Calculated properties

[r²SCAN] Ti₂CrIr₂PdAl₂ [P4̄m2]: Ti 3d electron count per atom (filled states) = 2.8, Ti 3d-band center vs. E_F (occupied states) = -2.73 eV, Cr 3d electron count per atom (filled states) = 5.2, Cr 3d-band center vs. E_F (occupied states) = -2.06 eV, Ir 5d electron count per atom (filled states) = 8.0, Ir 5d-band center vs. E_F (occupied states) = -3.68 eV
[r²SCAN+rVV10] BaSrAs₂ [P6̄2m], at 300 K: median mean free path Λ of thermal energy carriers = 23 nm, median v_g of heat-carrying phonons = 2.0 km s⁻¹, κ-weighted median phonon relaxation time = 8.6 ps
[r²SCAN+U] Cu4Co3AlO8 [P2/m]: elastic shear modulus = 77 GPa, modulus of elasticity in tension = 204 GPa
[r²SCAN] Ga₂AlInAs₃Sb [Cm]: lowest optical phonon frequency at Γ (imaginary shown as negative) = 66.76 cm^-1
[r²SCAN+U] BaTi6O12 [C2/m]: CBM effective mass = 7.30 m_e
[r²SCAN+rVV10] vacancy-ordered double perovskite cesium hexaiodoplatinate, at 300 K: third-order anharmonic force in classically sampled thermal configurations as a percent of the harmonic force = 24, four-phonon percentage of the total scattering rate of heat-carrying phonons = 19, percentage contribution of tunneling to thermal conductivity = 17
[r²SCAN] Sc₂Mo₂Ge₂C [C2/m]: Sc 3d electron count per atom (filled states) = 1.8, Sc 3d-band center vs. E_F (occupied states) = -2.32 eV, Mo 4d electron count per atom (filled states) = 5.3, Mo 4d-band center vs. E_F (occupied states) = -2.88 eV, Ge 4s electron count per atom (filled states) = 1.3, Ge 4s-band center vs. E_F (occupied states) = -9.38 eV
[r²SCAN] Sc₂MgZr₄ [Cmmm]: Fermi-level DOS projected onto Sc 3d orbitals (per eV per Sc atom) = 1.31, Fermi-level DOS projected onto Zr 4d orbitals (per eV per Zr atom) = 1.05
[r²SCAN] Bi₂Si₃O₉ [P6₃/m]: bulk modulus under hydrostatic loading = 57.6 GPa
[AM05] CaCuSb [P63/mmc], on the lattice of CaCuAs (remark: without LO-TO splitting): highest phonon wavenumber at q = 0 (without LO–TO splitting) = 298 cm^-1
[HSE06 with spin–orbit coupling] In0.6875Al0.3125As0.9375P0.0625/In0.875Al0.125P on InP(001): conduction band offset ΔE_c (positive if lower in In₀.₆₈₇₅Al₀.₃₁₂₅As₀.₉₃₇₅P₀.₀₆₂₅) = 0.177 eV, valence band offset ΔE_v (positive if lower in In₀.₈₇₅Al₀.₁₂₅P) = 0.331 eV, calculated E_g(In₀.₆₈₇₅Al₀.₃₁₂₅As₀.₉₃₇₅P₀.₀₆₂₅) = 1.065 eV, calculated E_g(In₀.₈₇₅Al₀.₁₂₅P) = 1.573 eV
[r²SCAN] V3Mn3Si2 [R32]: elongation ratio of the Wulff shape = 1, particle flatness (Wulff model) = 1.02, area-weighted mean surface energy from the Wulff construction = 2.158 J/m^2, energy of formation of a 5 nm nanocrystal = -0.207 eV/atom, sphericity of the equilibrium crystal shape = 0.97
[GGA-PBEsol] YPd5Al4 [P4/mmm], on the lattice of ScPd5Al4: Hill shear modulus = 54.55 GPa, polycrystalline Young's modulus (Hill) = 148.3 GPa, C11 = 202.0 GPa, C12 = 157.7 GPa, C13 = 155.4 GPa, C33 = 249.1 GPa
[HSE] lanthanum orthoferrite [Imma]: largest magnitude of the magnetisation integrated over one Fe-centred atomic sphere = 3.97 μ_B; vs expt.: LaFeO3 (orthorhombic perovskite, Pnma): ordered moment 4.6 μB (for Fe)
[r²SCAN shifted to the HSE06 gap] STO [R3̄]: long-wavelength refractive index = 2.02, high-frequency dielectric constant ε_∞ = 4.08, RI at 589 nm = 2.07, birefringence Δn at long wavelengths = 0.081, optical birefringence at 589 nm = 0.090, Abbe number = 31; vs expt.: SrTiO3 (Pm-3m): refractive index 2.41 (visible light), electronic permittivity 6.1 (refractive index squared); SrTiO3 (phase not stated): size of the birefringence 0.001 (single crystal, 99% 18O-substituted, ferroelectric, approximate low-temperature maximum, zero field, rotating analyzer)
[r²SCAN with spin–orbit coupling] Bi₄O₇ [P1̄], free holes (remark: The undoped crystal's own electrons and holes change the coefficient by 10 μV/K or more up to 10¹⁸ per cm³ at 900 K, and the second set's often at heavier doping and lower temperature too. Those values hang on the gap, and on giving electrons and holes the same relaxation time. r2SCAN usually makes a gap too narrow. HSE06 gives these bands a gap of 2.14 eV): S at carrier concentration 1e+18 cm⁻³ and T = 300 K = 709 μV K⁻¹, S at carrier concentration 1e+19 cm⁻³ and T = 300 K = 510 μV K⁻¹, S at carrier concentration 1e+20 cm⁻³ and T = 300 K = 313 μV K⁻¹, S at carrier concentration 1e+21 cm⁻³ and T = 300 K = 118 μV K⁻¹
[r²SCAN] double perovskite strontium copper tellurate, at 300 K: lattice thermal conductivity κ_L = 2.7 W/m·K, lattice thermal conductivity κ_l in the absence of isotopic disorder = 2.7 W/m·K, lattice thermal conductivity at a crystallite size of 100 nm = 2.2 W/m·K, thermal diffusivity of the lattice = 1.0 mm²/s, heat capacity at constant volume (C_v) = 2.65 MJ/(m³ K), anharmonic linewidth/frequency (heat-capacity-weighted, %) = 4.3
[r²SCAN] BaTa₂Nb₂O₆ [P4/mmm]: O 2p electron count per atom (filled states) = 4.9, O 2p-band center vs. E_F (occupied states) = -6.27 eV
[r²SCAN] strontium aluminate(001) [C2], O termination above Al and, on the other side, O termination above Sr: average surface energy of the two slab faces = 1.31 J/m^2, occupied surface-state energy referenced to the valence band top = 1.06 eV, bulk CBM minus lowest unoccupied surface-state energy = 0.12 eV, isotropic part of the mean tensile surface stress = 0.1 N/m
[HSE] silver zinc tin sulfide [I4̄], at 4 GPa: calculated direct gap E_g,dir = 1.756 eV
[r²SCAN with HSE06 band edges] Ca₂Ge₇O₁₆ [P4̄b2], Oᵢ defect: ZPL energy for hole capture by the -2 charge state = 2.65 eV
[r²SCAN+rVV10] HgGeI₂ [R3m]: ΔE_f = -0.1 eV/atom
[r²SCAN] VPd₆Pt₂ [Fmmm]: abs. cross section per particle volume (small sphere in water, 400–700 nm) = 9.8 μm²/μm³, abs. cross section per particle volume (small sphere in water, 700–1350 nm) = 2.1 μm²/μm³
[r²SCAN] lithium nitrate(101̄7) [R3̄c]: specific surface energy = 0.3 J/m^2
[r²SCAN] Al₂TeO₆(112̄0) [P3̄1m]: specific surface energy = 1.6 J/m^2
[HSE] Ba₃MoN₄ [Pbca]: calculated minimum direct energy gap = 2.80 eV
[r²SCAN+U] LaCu₃Cr₄O₁₂ [Im3̄]: modulus of elasticity in tension = 312 GPa
[SevenNet-0 (machine-learned potential)] TaRhPtPd [I4̄m2]: C44 = 70.81 GPa, Poisson's ratio (Voigt–Reuss–Hill average) = 0.401, isotropic aggregate V_P = 4.383 km s⁻¹, polycrystalline transverse sound velocity = 1.786 km s⁻¹, Debye temperature from elastic constants = 241.3 K
[r²SCAN] Y₄Zr₃O₁₂ [P1̄]: conduction-band Fröhlich electron–phonon coupling constant = 3.44, polaron binding energy E_pol (electron) = 272 meV, electron-polaron mass m_pol = 4.2 m_e, α_h = 4.33, h⁺ polaron binding energy = 346 meV, mean longitudinal optical phonon energy = 75 meV
[r²SCAN] BaPb₇Si₄O₁₆ [Pm]: theoretical density = 7.452 g/cm^3, avg. NN distance r_NN = 1.838 angstrom, lattice parameter a = 7.451 angstrom, unit cell dimension b = 5.556 angstrom, c = 10.53 angstrom, ∠(a, c) of the conventional cell = 90.57 degrees
[r²SCAN with spin–orbit coupling] Pb₇SnTe₈ [Fm3̄m] (remark: The undoped crystal's own electrons and holes change the coefficient by 10 μV/K or more up to 10¹⁹ per cm³ at 300 K, up to 10¹⁹ at 600 K and up to 10²⁰ at 900 K, and the second set's often at heavier doping and lower temperature too. Those values, of which some even have their sign reversed, hang on the overlap, and on giving electrons and holes the same relaxation time. r2SCAN can close a real gap. HSE06 gives these bands no gap): thermopower S (undoped, T = 300 K) = -54 μV K⁻¹, thermopower S (undoped, T = 600 K) = -47 μV K⁻¹, thermopower S (undoped, T = 900 K) = -34 μV K⁻¹
[r²SCAN with spin–orbit coupling] wurtz-kesterite Li₂ZnSnS₄, free holes: S at carrier concentration 1e+18 cm⁻³ and T = 900 K = 754 μV K⁻¹, S at carrier concentration 1e+19 cm⁻³ and T = 900 K = 556 μV K⁻¹, S at carrier concentration 1e+20 cm⁻³ and T = 900 K = 359 μV K⁻¹, S at carrier concentration 1e+21 cm⁻³ and T = 900 K = 173 μV K⁻¹